{"formula": "tetragonal yttrium dicarbide", "case": "-1% uniaxial strain along [110]", "measured": "unstrained YC2 (I4/mmm): band gap = 0 eV (a metal, no gap)", "xc": "LDA+SOC", "calculated band gap [eV]": 0.00}
{"formula": "Fe2Cu2Ge4O13", "sg": "P2_1/m", "xc": "HSE06", "calculated band gap [eV]": 3.74}
{"formula": "Al4SrBaS4Se4", "sg": "C222", "xc": "HSE06", "calculated band gap [eV]": 4.41}
{"formula": "tetragonal silicon(IV) sulfide", "case": "+0.75% uniaxial strain along [110]", "xc": "AM05", "calculated band gap [eV]": 3.14}